DFT results

With PET-OMat-S (machine-learned potential), we obtain for MoRuCo [P6_3/mmc] a Hill-averaged shear modulus GH of 135.8 GPa, an E_VRH of 348.5 GPa, a stiffness matrix element C11 of 493.9 GPa, a stiffness matrix element C12 of 204.5 GPa, a stiffness matrix element C13 of 135.3 GPa and a stiffness matrix element C33 of 478.2 GPa.

With r2SCAN+rVV10, we obtain for SbN2Se2 [C2/m] a color coordinate L* of 58, a CIELAB a* of 4, a CIELAB yellow-blue coordinate b* of -6 and a CIELAB chroma C* of 7.

Calculations on K3RbSr4Bi4 [I4mm] with PBEsol+D3(BJ) (remark: doubtful: it includes the strain energy of another functional's geometry) yield a formation energy of -0.6 eV/atom.

Calculations on Zr4GaC3(10-10) [P6_3/mmc] (terminated by Ga (out of Zr2GaC2) over 2 Zr (out of Zr4C2), 2 C (out of Zr2GaC2), Zr2Ga (out of Zr2GaC2), Zr2C2 (out of Zr4C2), Zr2C2 (out of Zr2GaC2) and Zr2GaC2) with DFT (r2SCAN) yield an electron work function of 3.4 eV.

Calculations on amorphous Ta80Ti20 oxide with r2SCAN+rVV10 (remark: a learned potential made the glass) yield a density d of 6.83 g/cm³.

With DFT (r2SCAN), we obtain for MgCd2Zn4O7 [Cm] (-1% biaxial strain in the (001) plane) a lowest zone-center optical phonon frequency (negative if imaginary) of 46.14 cm^-1.

Calculations on ZnIn2S4 [P63mc] with r2SCAN and r2SCAN+rVV10 yield a clamped-ion dielectric permittivity ε(∞) of 6.80, an ionic dielectric constant of 5.06, a real part of the refractive index of 2.61, a double refraction of 0.102, a sub-gap reflectivity R of 0.199 and an αel of 25.0 Å³ per formula unit. As measured, ZnIn2S4 (R3m) has a refractive index of 2.5 (single crystal, at 480 nm, interference fringes at 10 micrometre wavelength). As measured, ZnIn2S4 (layered) has an electronic permittivity of 6 (in the basal plane, 300 K, infrared).

Calculations on Sc6AgTe2 [Pnma] with DFT (r2SCAN) (remark: metallic, and in good metals electrons carry most of the heat) yield a B/G of 1.81, a longitudinal sound velocity vL of 5.00 km s⁻¹, a transverse elastic wave velocity vt of 2.82 km s⁻¹, an average elastic wave velocity vm of 3.14 km s⁻¹, a Debye temperature of 326 K and a minimum lattice contribution to the thermal conductivity of 0.72 W/m·K.

With DFT (r2SCAN), we obtain for beta-HfMo2O8 [C2/c] (+1.5% uniaxial strain along [100]) a theoretical smallest direct gap of 3.381 eV.

With DFT (r2SCAN), we obtain for Ti2Ru [I4/mmm] an imaginary part of the interband dielectric function at 3 eV of 23 and an imaginary part of the interband dielectric function at 5 eV of 11.

Calculations on SrNi2O4 [P-1] (start: r²SCAN) with G0W0@r2SCAN yield a CBM spin splitting (G0W0, r²SCAN starting point) of 0.00 eV and a valence band edge spin splitting (G0W0 on r2SCAN) of 0.00 eV.

Calculations on the (010) surface of Ba2InAlSe5 [Cmc21] (ending in In over Se, from the bulk band edges) with hybrid DFT (HSE06) yield a surface electron affinity χ of 4.2 eV.

Calculations on CrBiO3 [Pm-3m] (with the lattice vectors of TiBiO3) with DFT (r2SCAN) yield a DOS within ~0.2 eV of EF of 0.065 states/eV per atom, a spin polarization P close to the Fermi level of 87.01 % and a largest on-site spin moment of 2.495 Bohr magnetons. In experiments on unstrained CrBiO3 (C2/c), the ordered moment is 2.55 μB (for Cr, by neutron diffraction).

With DFT (r2SCAN), we obtain for NbMnP2 [Pnma] (remark: metallic, and in good metals electrons carry most of the heat) a B/G of 1.42, a longitudinal sound velocity vL of 6.66 km s⁻¹, a transverse elastic wave velocity vt of 4.01 km s⁻¹, an average elastic wave velocity vm of 4.44 km s⁻¹, a Debye temperature of 540 K and a minimum lattice contribution to the thermal conductivity of 1.4 W/m·K.

With r2SCAN+rVV10, we obtain for TlSbTeSe [R3m] (remark: without LO-TO splitting) a highest phonon wavenumber at q = 0 (without LO–TO splitting) of 151 cm^-1.

Calculations on SrGaP [P3m1] with PET-OMat-S+D3(BJ) (machine-learned potential) yield a stiffness matrix element C44 of 46.45 GPa, a Voigt-Reuss-Hill Poisson ratio ν_VRH of 0.211, a polycrystalline longitudinal sound velocity of 4.538 km s⁻¹, a vt (polycrystal) of 2.747 km s⁻¹ and a Debye characteristic temperature from elastic data of 314.2 K.